{"formula": "C7H6ClNO2", "sg": "P-1", "case": "at 6 GPa", "xc": "r²SCAN+D3(BJ)", "remark": "doubtful: the cell isn't fully relaxed", "volume [Å3/atom]": 8.2, "lab value": "C7H6ClNO2 (P-1) at ambient pressure: volume = 10.99 Å³/atom (293 K, diffraction)"}
{"formula": "phosphorene on GaSe", "xc": "r²SCAN+rVV10", "interface binding energy [meV/Å^2]": 15.67, "interlayer spacing [angstrom]": 3.536, "interface dipole Δ [eV]": 0.105}
{"formula": "AgB4O6F", "sg": "C2", "case": "holes", "xc": "HSE06 with spin–orbit coupling", "remark": "The holes are so heavy that they may hop rather than move in bands, which the calculation assumes", "Seebeck coefficient α for a doping density of 1e+18/cm³ at 600 K [μV K⁻¹]": 841, "Seebeck coefficient α for a doping density of 1e+19/cm³ at 600 K [μV K⁻¹]": 642, "Seebeck coefficient α for a doping density of 1e+20/cm³ at 600 K [μV K⁻¹]": 444, "Seebeck coefficient α for a doping density of 1e+21/cm³ at 600 K [μV K⁻¹]": 242}
{"formula": "Sn₃GeS₄", "sg": "Pm, #6", "xc": "r²SCAN+rVV10 and r²SCAN", "mean LO phonon frequency ωLO [meV]": 32}
{"formula": "VSiC2", "sg": "R3m", "xc": "LDA", "DOS near EF (about ±0.2 eV) [states/eV per atom]": 0.560, "mean Fermi velocity ⟨vF⟩ [10⁵ m/s]": 2.433}
{"formula": "GeF3", "sg": "Fm-3m", "xc": "r²SCAN", "Ge 4s PDOS per atom integrated over occupied states": 1.2, "Ge 4s-band center vs. VBM (occupied states) [eV]": -4.73, "Ge 4p PDOS per atom integrated over occupied states": 0.7, "Ge 4p-band center vs. VBM (occupied states) [eV]": -5.28, "F 2p PDOS per atom integrated over occupied states": 5.6, "F 2p-band center vs. VBM (occupied states) [eV]": -3.55}
{"formula": "LaPb₃(100)/HfO₂(001) [Pbca]", "xc": "r²SCAN+rVV10", "remark": "this method failed a lab check: work of separation", "separation work [J m⁻²]": 1.65}
{"formula": "CuAgSb", "sg": "F-43m, #216", "xc": "r²SCAN", "400–700 nm absorption cross section per volume of a sphere in water in the small-particle limit [μm²/μm³]": 17, "700–1350 nm absorption cross section per volume of a sphere in water in the small-particle limit [μm²/μm³]": 5.2}
{"formula": "orthorhombic vanadium(III) phosphate", "sg": "Cmcm, #63", "xc": "r²SCAN+U", "magnetic moment per atom [Bohr magnetons per atom]": 0.00}
{"formula": "SrPb₂SnCl₈", "sg": "Pmmm, #47", "xc": "r²SCAN+rVV10", "density of states effective mass for electrons [m₀]": 0.49, "electron effective density of states (Nc) at room temperature [cm⁻³]": 8.7e+18, "energy distance from the lowest conduction band to the next [eV]": 0.50, "effective hole mass [m₀]": 2.6, "hole DOS mass mdh [m₀]": 3.5, "hole effective density of states (Nv) at room temperature [cm⁻³]": 1.6e+20}
{"formula": "Ta₃SBr₇", "sg": "Cm, #8", "case": "F at the Br position, site 4b at 0.18 0.25 0.27", "xc": "r²SCAN+rVV10 with HSE06 band edges", "zero-phonon transition energy for electron capture by the q = +1 defect [eV]": 1.40, "lattice relaxation energy for electron capture by the +1 charge state [eV]": 0.25, "average phonon energy for electron capture in charge state +1 [meV]": 27, "lower-bound estimate of the Huang–Rhys parameter S for electron trapping in charge state +1": 9.1, "classical activation energy for non-radiative electron capture by a centre of charge +1 [eV]": 1.34, "luminescence band maximum for radiative capture of an electron by the defect with charge +1 [eV]": 1.15}
{"formula": "amorphous hafnium scandium oxynitride (Sc/(Hf+Sc) = 0.44, N/(N+O) = 0.06)", "xc": "r²SCAN", "remark": "a learned potential made the glass", "static dielectric constant": 20.081}
{"formula": "HfTi2Se4", "sg": "C2/m", "xc": "r²SCAN", "K0 [GPa]": 66}
{"formula": "MnFe₂B₄", "sg": "Immm, #71", "xc": "r²SCAN", "maximum integrated spin magnetization within an atomic sphere [Bohr magnetons]": 2.41}
{"formula": "YCl₂F", "sg": "Immm, #71", "xc": "r²SCAN+rVV10", "⟨V_Bader⟩(Y) [Å3]": 13.5, "⟨V_Bader⟩(Cl) [Å3]": 33.2, "⟨V_Bader⟩(F) [Å3]": 17.6}
{"formula": "Mg2In2S5", "sg": "P-3m1", "xc": "r²SCAN+rVV10", "K0 [GPa]": 43}
{"formula": "FePO4·H2O", "sg": "C2/c", "xc": "r²SCAN+U", "electric field gradient Vzz at P [×10²¹ V/m²]": -0.99, "asymmetry parameter of the electric field gradient at P": 0.69}
{"formula": "Ni₂RhIr₂", "sg": "C2/m, #12", "case": "wavelength: 633, thickness: 10", "xc": "r²SCAN+rVV10", "smallest eigenvalue of the plasma frequency tensor [eV]": 3.36, "second-largest principal plasma energy ħω_p as a fraction of the largest": 0.65, "R(633 nm) [%]": 76, "plasmonic quality factor −ε1/ε2 at 633 nm": 0.71, "L*": 89, "redness (a*)": 0.00}
{"formula": "manganese metasilicate clinopyroxene", "xc": "r²SCAN+U", "specific heat capacity at room temperature [J/(g K)]": 0.656}
{"formula": "rhombohedral bismuth selenide", "sg": "R-3m, #166", "case": "temperature: 300", "xc": "HSE06+D3", "κL along c at room temperature (HSE06, phonon BTE) [W/mK]": 1.34, "lab value": "thermal conductivity = 1.8 W/(m K) (300 K, less the electrons' part)"}
{"formula": "BBO", "sg": "R-3, #148", "xc": "r²SCAN+rVV10", "crystal density [g cm⁻³]": 3.80, "decomposition energy ΔEd (compound minus competing phases) [meV atom⁻¹]": 28, "cohesive energy Ec [eV atom⁻¹]": 6.67, "lab value": "BaB2O4 (β, R3c): density = 3.849 g/cm³"}
{"formula": "P42/n Ag4SiO4(101) on R-3m Sb2Te3(0001)", "xc": "r²SCAN+rVV10 with HSE06 band edges", "valence band offset Ev(film) − Ev(substrate) [eV]": -0.744, "conduction band offset Ec(film) − Ec(substrate) [eV]": 0.842}
{"formula": "G-phase Nb₆Fe₁₆Si₇", "sg": "Fm-3m, #225", "xc": "r²SCAN", "K0 [GPa]": 181}
{"formula": "LiBS2O8", "sg": "Pc", "case": "(010) surface, ending in half a plane of O over O, O, O, S, B, Li, O, S, 2 O, O, O, 2 O, S, O, Li, B, S, O, O, O, 2 O and O, from the bulk band edges", "xc": "r²SCAN", "surface ionization potential [eV]": 9.45}
{"formula": "Bi2O2(SO4)", "sg": "C2/c", "case": "(110) surface, ending in Bi over Bi and 5 O", "xc": "r²SCAN", "displacement of surface bismuth atoms away from the middle of the slab [angstrom]": -0.26}
{"formula": "rhombohedral aluminum carbide(10-11)", "sg": "R-3m, #166", "case": "Al-terminated, with C, Al and C beneath, from the bulk band edges", "xc": "HSE06", "surface electron affinity [eV]": 2.53}
{"formula": "Ir₂Co₄AlGa₅", "sg": "I4/mmm, #139", "xc": "SevenNet-l3i5 (machine-learned potential)", "Hill-averaged shear modulus GH [GPa]": 50.19, "Young's modulus (Voigt–Reuss–Hill average) [GPa]": 139.3, "highest zone-center phonon frequency of the computed cell [1/cm]": 318.8, "excess enthalpy over a mechanical mixture of P4/mmm IrCo₂Al₃ and P4/mmm IrCo₂Ga₃ [meV atom⁻¹]": 14.03, "ν (Hill average)": 0.388, "longitudinal sound velocity vl (polycrystalline) [km s⁻¹]": 5.022}
{"formula": "LuZrGe₄(113)", "sg": "Amm2, #38", "xc": "r²SCAN", "E_surf [J m⁻²]": 1.25}
{"formula": "Au(111) on ZnTiO3(10−14) (ilmenite structure)", "xc": "r²SCAN+rVV10", "interfacial separation [angstrom]": 1.92}
{"formula": "SrY₅", "sg": "Amm2, #38", "xc": "r²SCAN", "partial DOS of Sr 4d states at EF per eV and Sr atom": 0.68, "partial DOS of Y 4d states at EF per eV and Y atom": 0.82}
{"formula": "NBBF", "sg": "C2, #5", "case": "Na vacancy (V(Na)) diffusion, ion charge: 1, path: the easiest", "xc": "HSE06 on a learned potential's paths", "activation energy for migration [eV]": 0.70}
{"formula": "P4/nmm LaOBr(001) on Pbca PdSe2(001)", "xc": "r²SCAN+rVV10", "separation work [J m⁻²]": 0.344, "shortest distance across the interface [angstrom]": 3.43, "interface dipole Δ [eV]": 0.0558}